MACE-MPA-0 (machine-learned potential) gives hexagonal titanium diboride a V/N of 8.5 Å³/atom. Experimentally, TiB2 (P6/mmm) has a volume of 8.55 Å³/atom (diffraction).